First-principles data

crystal; space group; system; method; result; experiment
PtMg₂Ca; Cmcm, orthorhombic; -; r²SCAN; "states at Fermi level with spin-orbit coupling 0.53 per eV per atom; cohesive energy with spin-orbit coupling 3.32 eV/atom"; -
SnY₂Si; P2₁/m, monoclinic; -; r²SCAN; "electrons per atom (filled shells, Si 3p) 3.0; band centre from the Fermi level (filled shells, Si 3p) -2.68 eV"; -
ZnRh₃Y₃; Cmcm, orthorhombic; -; r²SCAN; "field gradient Vzz (Zn) 8.90 ×10²¹ V/m²; field gradient's asymmetry (Zn) 0.44; quadrupole coupling size (Zn) 26.3 MHz; highest NQR line (Zn) 7.60 MHz"; -
KSiO₂H; Cmcm, orthorhombic; -; GGA-PBEsol; mean electron mass 0.94 electron masses; -
NiV₅Si₂; P4̄m2, tetragonal; -; GGA-PBEsol; bulk modulus 211 GPa; -
beta-K2SO4-type Cs₂SeO₄; Pnma, orthorhombic; -; r²SCAN; "elastic constant (C44) 10.6 GPa; elastic constant (C55) 12.7 GPa; elastic constant (C66) 12.0 GPa"; -
orthorhombic SnSrO₃; Pnma, orthorhombic; Sr 3d XPS peak, reference: strontium, in space group 225; r²SCAN; "binding energy from the valence band top 131.03 eV; binding energy shift -3.17 eV; initial state part of the shift -4.92 eV; screening part of the shift 1.75 eV"; -
BiY₄SeS₂; P2/m, monoclinic; -; r²SCAN; "unscreened plasma energy of free electrons 3.25 eV; least unscreened plasma energy over polarisations 2.58 eV; lowest plasmon 16.53 eV; sunlight absorbed by an opaque piece 54 %; daylight through a 10 nm film 52 %; width of hyperbolic range 0.01 eV"; -
In₄MgY₅; P4/mmm, tetragonal; -; r²SCAN; states at the Fermi level 0.53 per eV per atom; -
Al₄Sc₂InN₇; R3m, rhombohedral; +2% equibiaxial strain in (0001); GGA-PBEsol; mean electron mass 0.33 electron masses; -
(010) Zn₂CdTe₃ surface; Imm2, orthorhombic; 6.6 Å thin film; HISS; calculated band gap 2.53 eV; -
minium (Pb₃O₄); -; calculated at 300 K; r²SCAN; "lattice thermal conductivity (a) 1.4 W/(m K); lattice thermal conductivity (b) 1.4 W/(m K); lattice thermal conductivity (c) 2.2 W/(m K)"; -
Bi₂Ca₂Sr; P3̄m1, trigonal; -; r2SCAN and r2SCAN+rVV10; static permittivity 13.2; -
(100) ZnSrO₂ surface; Pna2₁, orthorhombic; 9.4 Å thin film; r²SCAN; calculated smallest direct gap 2.338 eV; ZnSrO2 (Pnma): band gap 3.95 eV (nanostructure, optical absorption edge)
AuGaTeSe; I212121; -; GGA-PBEsol; calculated band gap 0.00 eV; -
NaZnAs; P4/nmm; -; r²SCAN; "hole mass (in the ab plane) 0.27 m_e; hole mass (along c) 2.0 m_e"; -